tetragonal Mg1 Ni2 Si3 (space group No. 139); PET-OMat-S (machine-learned potential) (remark: without LO-TO splitting); highest optical phonon frequency at Γ 446 cm-1
wurtzite CdS (space group P63mc), +2.25% shear strain between [0001] and [1-100]; Stillinger-Weber (force field) (remark: without LO-TO splitting); highest optical phonon frequency at Γ 385 cm-1; vs lab value: CdS (F-43m): highest zone-centre phonon 246 cm⁻¹ (film, 4.1 nm, 100 K, in situ resonant Raman)
FrK2F3 (space group P-3m1); HSE06 hybrid DFT (remark: without LO-TO splitting); highest optical phonon frequency at Γ 264 cm-1
tetragonal Mo2 Ni1 Pt1 Ti8 (space group No. 139), under biaxial strain of -1.5% in the (100) plane; PET-OMAD-S (machine-learned potential) (remark: without LO-TO splitting); highest optical phonon frequency at Γ 292 cm-1
triclinic Al1 Se1 Te1 (space group No. 1), fixed ScTeSe cell; DFT (PBEsol) (remark: without LO-TO splitting); highest optical phonon frequency at Γ 367 cm-1
trigonal Ca1 F6 V1 Zn1 (space group No. 149), under biaxial strain of +1.2% in the (0001) plane; r2SCAN meta-GGA (remark: without LO-TO splitting); highest optical phonon frequency at Γ 447 cm-1
tetragonal Al2 Au1 Nb1 (space group No. 123), under biaxial strain of -2% in the (100) plane; HSE06 hybrid DFT (remark: without LO-TO splitting); highest optical phonon frequency at Γ 349 cm-1
rhombohedral Bi1 Hf2 Na1 O6 (space group No. 146), +1% [11-20] uniaxial strain; DFT (PBEsol) (remark: without LO-TO splitting); highest optical phonon frequency at Γ 780 cm-1
tetragonal Ga2 Ge1 Ir4 Sn1 Sr4 (space group No. 107); PET-OMAD-S (machine-learned potential) (remark: without LO-TO splitting); highest optical phonon frequency at Γ 219 cm-1
tetragonal Mo1 N1 Nb1 (space group No. 129); SevenNet-l3i5 (machine-learned potential) (remark: without LO-TO splitting); highest optical phonon frequency at Γ 512 cm-1
ZnSiAs2 (space group R3m), at 1.5 GPa; HSE06 hybrid DFT (remark: without LO-TO splitting); highest optical phonon frequency at Γ 463 cm-1
cubic Co4 Cu1 Ga1 S8 (space group No. 216); r2SCAN meta-GGA (remark: without LO-TO splitting); highest optical phonon frequency at Γ 417 cm-1
rhombohedral Al1 In1 O3 (space group No. 160), +1.5% [11-20] uniaxial strain; DFT (PBEsol) (remark: without LO-TO splitting); highest optical phonon frequency at Γ 647 cm-1
BaMgPd2Zn2 (space group P-3m1), +0.5% biaxial strain in the (11-20) plane; DFT (PBEsol) (remark: without LO-TO splitting); highest optical phonon frequency at Γ 243 cm-1
VPbO2 (space group R-3m), +2% uniaxial strain along [1-100]; r2SCAN meta-GGA (remark: without LO-TO splitting); highest optical phonon frequency at Γ 520 cm-1
rhombohedral Ni1 Pd2 Sc4 Zn1 (space group No. 166); MACE-MPA-0 (machine-learned potential) (remark: without LO-TO splitting); highest optical phonon frequency at Γ 204 cm-1
monoclinic Mg1 O4 Ti1 V1 (space group No. 8); MACE-MPA-0 (machine-learned potential) (remark: not the ground state; without LO-TO splitting); highest optical phonon frequency at Γ 584 cm-1
orthorhombic As2 Fe1 S4 (space group No. 62); r2SCAN meta-GGA (remark: without LO-TO splitting); highest optical phonon frequency at Γ 390 cm-1
tetragonal La1 Rb1 Se4 (space group No. 125); r²SCAN+rVV10 (remark: without LO-TO splitting); highest optical phonon frequency at Γ 267 cm-1
tetragonal C1 Si7 (space group No. 121); PET-OMAD-S (machine-learned potential) (remark: without LO-TO splitting); highest optical phonon frequency at Γ 684 cm-1
BaYAgS3 (space group Cmcm); r2SCAN meta-GGA (remark: without LO-TO splitting); highest optical phonon frequency at Γ 289 cm-1
tetragonal As4 Be1 Mg1 Sn2 (space group No. 121); rVV10 (remark: without LO-TO splitting); highest optical phonon frequency at Γ 465 cm-1
La2PtS (space group R-3m); PET-OMat-S (machine-learned potential) (remark: without LO-TO splitting); highest optical phonon frequency at Γ 200 cm-1
tetragonal La1 P1 Rh1 (space group No. 109), -2.4% [110] uniaxial strain; DFT (PBEsol) (remark: without LO-TO splitting); highest optical phonon frequency at Γ 339 cm-1